Calculated properties

PBE+D3(BJ)+SOC gives cubic perovskite CdCsBr₃ a calculated smallest direct gap of 1.041 eV. In the lab, CdCsBr3 (P63/mmc) shows an optical gap of 4.1 eV (experimental value quoted from earlier work).
GGA-PBE predicts that Zr3Ru2Pd (P-3m1) has a calculated band gap of 0.00 eV.
r²SCAN gives Ti₅Si₃O (P6₃/mcm) a calculated band gap of 0.00 eV.
phonons alone in PBEsol, at 300 K predicts that PtCuSn2 (P-3m1) has a mean free path of electrons at 300 K of 12.4 nm.
r2SCAN+rVV10 predicts that Al₂SrS₄ (I-4) has a formation energy of -1.64 eV per atom.
r²SCAN gives tetragonal TiPbO₃ (P4mm) (temperature: 300, carriers: holes, doping: 19) a holes' deformation potential of 2.6 eV and an electronic permittivity, as AMSET was given it of 6.4.
r²SCAN predicts that Ni₆TiSi (Fm-3m) has a shear modulus of 108 GPa and a Young's modulus of 280 GPa.
r²SCAN predicts that Al₃Ru₂Ti₃ (Pmm2) (under uniaxial strain of +1.6% in the [100] direction) has a density of states within about 0.2 eV of the Fermi level of 0.590 states/eV per atom, a spin polarisation near the Fermi level of 2.68 % and a largest spin moment on one atom of 0.831 μB.
GFN1-xTB (tight binding) predicts that InP (under uniaxial strain of -0.5% in the [111] direction) has a volume of 26.6 Å³ per atom. As measured, unstrained InP (F-43m) has a volume of 25.03 Å³/atom (diffraction).
r²SCAN predicts that Ti₂MgCaO₆ (R-3) has a net magnetic moment of 0.00 μB per atom.
r2SCAN+rVV10 predicts that BiTbTe₃ (C2/m) has a volume of 35.7 Å³ per atom.
GGA-PBE gives Ta5MoB4 (Pmmm) a net magnetic moment of 0.00 μB per atom.
r2SCAN+U gives Fe₂MnCs₃O₆ (I-42d) a density of 5.02 g/cm³ and an energy above competing phases of 52 meV/atom.
r2SCAN+U predicts that Mn3In2O8 (C2/m) has a formation energy of -1.92 eV per atom.
r2SCAN+D4 gives SbOI (P4/nmm) a density of 6.27 g/cm³ and an energy above competing phases of 84 meV/atom.
GGA-PBEsol predicts that NbTaN₂ (P4/mmm) (remark: doubtful) has a mean Fermi velocity of 8.494 10⁵ m/s.
GGA-PBE predicts that Ga₃In₂Sb₅ (R3m) (under biaxial strain of -2% in the (0001) plane) has an energy relative to the unstrained cell of 7.578 meV/atom and a mean in-plane stress, positive in tension of -1.902 GPa.
r²SCAN predicts that SiC (Cmc2₁) has a density of 3.17 g/cm³, an energy above competing phases of 47 meV/atom and a cohesive energy of 6.39 eV/atom. When SiC (4-layer polytype, P63mc) is measured, the density is 3.2 g/cm³ (ceramic, sintered, mixed 4H/6H, powder with 1.69 wt% O). When SiC (phase not stated) is measured, the cohesive energy is 1185 kJ/mol.
GGA-PBEsol predicts that antifluorite Na2Se (Fm-3m) (at 2 GPa) has a bulk modulus of 34 GPa.
HSE06 gives γ′-GaSe a calculated band gap of 1.71 eV. In experiments on GaSe (layered), the band gap is 2.05 eV (300 K, direct).
PBEsol+DMFT at 600 K with J = 0.3 eV gives LiV2O4 (Fd-3m) (j: 0.3, double counting: following, kelvin: 600) a magnetic ions' share of the states at the poorer edge of the gap by DMFT, taken as 0 if there is no gap or a wide band sets it of 0.0 %.
HSEsol gives NbAg₂KS₄ (Ama2) a volume of 27.5 Å³ per atom.
GGA-PBE gives rock-salt CdO a bulk modulus of 132 GPa. In the lab, it shows a bulk modulus of 148 GPa (monteponite, 298 K, isothermal, K' fixed at 4).
r2SCAN+rVV10 predicts that CoOHF (Pmn2₁) has a spin polarisation of a current along its best direction of 0.0 %.
r²SCAN gives BiRb₂CsO₄ (Pmn2₁) a calculated least direct gap of 2.32 eV.
r²SCAN gives Mg2La (Fd-3m) a resistivity at 300 K of 53.2 μΩ cm.
GGA-PBEsol predicts that cristobalite-type BAsO4 (I-4) (at 5 GPa) has a lowest optical phonon at the zone centre (negative if imaginary) of 226.9 cm⁻¹, a mean lattice thermal conductivity at 300 K of 34.61 W/(m K), a lattice thermal conductivity across the c axis at 300 K of 34.85 W/(m K), a lattice thermal conductivity along the c axis at 300 K of 34.11 W/(m K) and a mean lattice thermal conductivity at 300 K with a single isotope of each element of 34.72 W/(m K).
r²SCAN gives ZnBe₄Pd (R3m) a net magnetic moment of 0.00 μB per atom.
r²SCAN gives ThMgCo4 (P63mc) a formation energy of 0.00 eV per atom.
r²SCAN predicts that LiPtCd2 (Fm-3m) has a width of the hyperbolic range of photon energy of 0.00 eV, a chroma C* of 19, a lightness L* of 89, a redness a* of 1, a yellowness b* of 19 and a least plasma energy over polarisations of 7.73 eV.
r²SCAN gives Al₂ZnRh₃ (P4/mmm) a volume of 13.2 Å³ per atom.
GGA-PBE gives hcp Ti a volume of 17.3 Å³ per atom. When it is measured, the volume is 17.64 Å³/atom (diffraction).